Simulation summary

AlScCO in P6_3mc, uniaxial [1-100] strain of -0.8% | DD-RSH-CAM | theoretical Eg (direct): 3.709 eV
Pb4GeS3Se2 in I4mm | vdW-DF3-opt1 | theoretical Eg (direct): 0.336 eV
stannite copper cadmium tin sulfide in I-42m | HSE06 | theoretical Eg (direct): 1.234 eV [lab value: band gap 1.39 eV (tetragonal)]
ordered Cd0.625Hg0.125Zn0.25Se in P3m1 | DD-PBE0 | theoretical Eg (direct): 1.071 eV
ordered Cd0.75Zn0.25S0.5Te0.5 in R3m | r²SCAN | theoretical Eg (direct): 0.539 eV
B3N2P in Fmm2 | rev-vdW-DF2 | theoretical Eg (direct): 0.515 eV
C8H14O4 in P1 | HSE06+D3(BJ) (remark: doubtful: the cell may not be fully relaxed) | theoretical Eg (direct): 6.907 eV | hole conductivity effective mass (directional harmonic mean): 3.072 m0
SnTi2Ba2O8 in C2/m | HSE06 | theoretical Eg (direct): 4.456 eV
ordered AlP0.5As0.5 in R3m | RS-DDH | theoretical Eg (direct): 2.946 eV
GeAs2Te4 in R-3m, (0001)-plane biaxial strain: +2.4%, cell clamped out of plane | r2SCAN+rVV10 | theoretical Eg (direct): 0.303 eV
germanium selenide in R-3m | HSE06 | theoretical Eg (direct): 0.405 eV [lab value: GeSe (Pnma): smallest direct gap 1.15 eV (single crystal, room-temperature absorption)]
CsAgOsO4 in I-4 | LDA | theoretical Eg (direct): 0.527 eV
BaAl2S4 in Ama2 | revPBE0 | theoretical Eg (direct): 5.304 eV [lab value: BaAl2S4 (cubic, Pa-3): band gap 4.1 eV]
VAg2PO6 in C2/m, external pressure of 6 GPa | HSE06 | theoretical Eg (direct): 3.239 eV
In2Al4As5Sb in P3m1, at 2 GPa | HSE06 | theoretical Eg (direct): 1.307 eV
Hf2ZrSSe5 in P3m1, external pressure of 1.5 GPa | HSE06 | theoretical Eg (direct): 1.668 eV